Computed values

r2SCAN+rVV10 gives HgGaAlSe4 (No. 82) a Se 4p orbital occupancy per atom of 4.6 and an occupied Se 4p band centre relative to the VBM of -2.13 eV.

HSE06 predicts that a random solid solution of Ba0.5Sr0.5WO4 (No. 88) has an Eg to the CB edge at the BZ-boundary k-point (0, 0, 1) of 6.26 eV, a separation between the VBM and the conduction-band edge close to wave vector (0.36, 0.54, 0) of 6.38 eV and a separation between the VBM and the conduction-band edge close to wave vector (0.3, 0.06, 1) of 6.48 eV.

r2SCAN predicts that Y3Pd7Ge2 (I4/mmm) has a Ge 4p orbital occupancy per atom of 3.0 and a mean energy of the filled germanium 4p states measured from the Fermi level of -3.58 eV.

r2SCAN+rVV10 with HSE06 band edges predicts that a chlorine substitutional on oxygen in C9H6CrO3 (No. 11) (site 4f at 0.43 0.06 0.28, in equilibrium with the phases into which the crystal would decompose) has an E_form at the VBM (q = +1) of 1.51 eV, an E_form at the VBM (q = 0) of 3.13 eV and an E_form at the VBM (q = -1) of 6.55 eV.

r2SCAN+rVV10 gives inverse perovskite Ba3PbO a B0 of 41 GPa.

r2SCAN gives Fe3Pd2Pt4Ni3 (P2/m) a magnetic moment per atom of 1.25 Bohr magnetons per atom.

r2SCAN+rVV10 gives Cd2SnSiAs4 (No. 82) (at 300 K) a cubic anharmonic force as a percentage of the harmonic force at classical thermal displacements of 18, a Γ_4ph as a percentage of Γ_total for heat-carrying phonons of 15 and a tunnelling contribution as a percentage of thermal conductivity of 1.

r2SCAN gives Na2CaZrSi2O7F2 (No. 14) a me*[001] of 1.6 m0, an electron effective mass along the a axis of 6.2 m0 and an electron effective mass along b of 8.2 m0.

r2SCAN predicts that ScMgPt6 (No. 123) has an interband contribution to ε2 at 3 eV of 15 and an interband contribution to ε2 at 5 eV of 9.2.

r2SCAN+U predicts that Ba7SrTi8O24 (I4mm) has a formation energy per atom of -3.41 eV/atom.

r2SCAN+rVV10 predicts that ordered Sn0.2Ge0.8Te (No. 160) has a G of 26 GPa and a Young modulus of 63 GPa.

PBEsol gives AgCu2I4 (No. 82) a formation energy per atom of -0.34 eV/atom.

r2SCAN+rVV10 gives an iron rhodium (100)/strontium nitride iodide (11-20) junction a shortest interatomic distance across the interface of 2.71 angstrom and an interface dipole of 2.11 eV.

r2SCAN+rVV10 gives SnHfMoSe6 (No. 156) a density of states N(E) averaged over approximately EF ± 0.2 eV of 0.204 states/eV per atom.

r2SCAN+rVV10 predicts that CaI2 on ZrSe2 has an adhesion energy of 9.98 meV/Å^2, a van der Waals gap of 3.61 angstrom and an interface dipole of -0.134 eV.

r2SCAN+U+rVV10 gives NaPb2CrCl8 (No. 10) an energy separation to the next valence band of the same spin of 0.15 eV.

r2SCAN predicts that Ba2Pd3Cu (No. 166) has an atomic volume of 21.2 Å³ per atom.

r2SCAN predicts that SrCu3Ti4O12 (Im-3) (at 300 K) has a CV of 3.15 MJ/(m³ K) and a cubic anharmonic force as a percentage of the harmonic force at classical thermal displacements of 15.

r2SCAN gives ordered YGa1.5Al1.5 (No. 47) a width of the energy range where the principal components of Re ε differ in sign of 0.00 eV and an average interband contribution to Im(ε) in the 800–2500 nm range of 18.

r2SCAN+rVV10 with HSE06 band edges predicts that a silicon substitutional on gallium in Mg2Ga2SeS4 (No. 164) (remark: further charges may be stable) has a number of unpaired electrons (q = +1) of 0.00 and a number of unpaired electrons (q = 0) of 1.

PBEsol predicts that ordered Si0.5Sn0.5 (No. 187) (at 2 GPa) has a min. optical phonon freq. at Γ (imag. as negative) of 38.40 cm-1, a κl,avg (300 K) of 46.36 W/mK, a κL (⊥ c, 300 K) of 51.88 W/mK, a c-axis lattice thermal conductivity at room temperature of 35.34 W/mK and an average κL at room temperature (isotopically pure) of 52.77 W/mK.

HSEsol gives delafossite CuGaO2 (R-3m) a calculated bandgap energy of 2.55 eV. Experimentally, it has a band gap of 2.55 eV (powder, optical absorption).

HSE06 predicts that Hf3ZrS8 (No. 166) has a high-frequency dielectric constant of 6.76, a RI of 2.60, a birefringence of 0.755, a R (below Eg) of 0.198 and an electronic polarizability αe of 43.4 Å³ per formula unit.

r2SCAN predicts that a film, in (110) orientation, of Fe2Ge (about 11 Å thick) has an E_vac − EF of 4.55 eV.

vdW-DF predicts that Zr2Ta5 (No. 139) has a calculated bandgap energy of 0.00 eV.

r2SCAN gives a palladium substitutional on gold (8-fold site) in CaAu5 (No. 191) (1 in 30) (remark: doubtful) a substitution energy E_sub of -0.49 eV.

r2SCAN predicts that YZr4O9 (No. 1) has a formation energy per atom of -3.64 eV/atom.

HSE06 predicts that a film, in (101) orientation, of BaCaAsF (about 8 Å thick (on the ordered crystal's own axes), with Zn for the outermost Ca) has an electron affinity of 2.76 eV.

r2SCAN+U gives Sr2YMn2AlO7 (No. 46) an effective hole mass along the crystallographic c axis of 2.8 m0 and a b-axis hole mass mh,b of 3.0 m0.

r2SCAN gives BaPt3GeP (Cmcm) a formation energy per atom of -0.81 eV/atom.

HISS gives C2N2O6S2 (No. 15) (at 6 GPa) a calculated bandgap energy of 5.96 eV.

r2SCAN predicts that KNaSi2O5 (No. 14) (at 300 K) has a frequency at which the normalised accumulated lattice thermal conductivity reaches 50% of 65 cm-1 and a frequency at which the normalised accumulated lattice thermal conductivity reaches 90% of 584 cm-1.